{"compound": "YF3(010) (β-YF3 structure)/Y(0001) interface", "method": "r²SCAN+rVV10 with HSE06 band edges", "electron barrier [eV]": 2.62}
{"compound": "BeSeO", "space_group": "P213", "method": "DD-r²SCANH", "calculated band gap [eV]": 2.69}
{"compound": "Sc2Te3", "space_group": "P-31c", "system": "electrons", "method": "r²SCAN + spin-orbit coupling", "remark": "The undoped crystal's own electrons and holes change the coefficient by 10 μV/K or more up to 10¹⁹ per cm³ at 300 K, up to 10²⁰ at 600 K and up to 10²⁰ at 900 K, and the second set's often at heavier doping and lower temperature too. Those values, of which some even have their sign reversed, hang on the gap, and on giving electrons and holes the same relaxation time. r2SCAN usually makes a gap too narrow. HSE06 gives these bands a gap of 0.54 eV", "highest power factor over relaxation time (300 K) [×10¹⁰ W/(m K² s)]": 19, "highest power factor over relaxation time (600 K) [×10¹⁰ W/(m K² s)]": 29, "highest power factor over relaxation time (900 K) [×10¹⁰ W/(m K² s)]": 32}
{"compound": "tetragonal NdTe2", "space_group": "P4/nmm", "method": "r²SCAN+rVV10", "volume [Å³/atom]": 30.6, "lab value": "volume 29.30 Å³/atom (diffraction)"}
{"compound": "orthorhombic ordered Hf1.5Zr0.5Ge", "space_group": "Fmm2", "method": "DFT (r2SCAN)", "plasma frequency [eV]": 3.63, "rms Fermi velocity [×10⁵ m/s]": 4.81, "resistivity times mean free path [×10⁻¹⁶ Ω m²]": 19.6, "lowest plasma frequency [eV]": 2.81, "highest plasma frequency [eV]": 4.85, "resistivity times mean free path along best axis [×10⁻¹⁶ Ω m²]": 11.5}
{"compound": "triclinic RbMn5S8", "space_group": "P1", "method": "DFT (r2SCAN)", "energy above hull [meV/atom]": 14, "cohesive energy [eV/atom]": 3.89, "density [g/cm³]": 3.66}
{"compound": "MgSnSe2", "space_group": "R-3m", "method": "r²SCAN shifted to the HSE06 gap", "calculated onset above band gap [eV]": 0.78, "onset of direct absorption at 10 per μm [eV]": 2.29, "direct absorption at 589 nm [per μm]": 7.6, "efficiency of an ideal solar cell 0.5 μm thick by direct absorption [%]": 15.5}
{"compound": "Ni6SnS2", "space_group": "I4mm", "method": "hybrid DFT (HSE06)", "sizes of the largest moments within atomic spheres (Ni) [μB]": 0.97}
{"compound": "monoclinic AgCuCrF6", "space_group": "C2/c", "method": "r²SCAN+U and HSE06", "static dielectric constant": 5.8}
{"compound": "monoclinic C13H11Cl2N3O3", "space_group": "P21", "method": "r²SCAN+rVV10 shifted to the HSE06 gap", "refractive index at long wavelengths": 1.89, "electronic permittivity": 3.55, "refractive index at 589 nm": 1.99, "birefringence at long wavelengths": 0.575, "birefringence at 589 nm": 0.732, "Abbe number": 9.2}
{"compound": "orthorhombic Mg2PdO4", "space_group": "Cmmm", "system": "CB electrons", "method": "HSE06 + spin-orbit coupling", "highest power factor over relaxation time (300 K) [×10¹⁰ W/(m K² s)]": 18, "highest power factor over relaxation time (600 K) [×10¹⁰ W/(m K² s)]": 46, "highest power factor over relaxation time (900 K) [×10¹⁰ W/(m K² s)]": 68}
{"compound": "tetragonal Zn2SiAs4", "space_group": "I41/amd", "method": "r²SCAN+rVV10", "formation energy [eV/atom]": -0.17}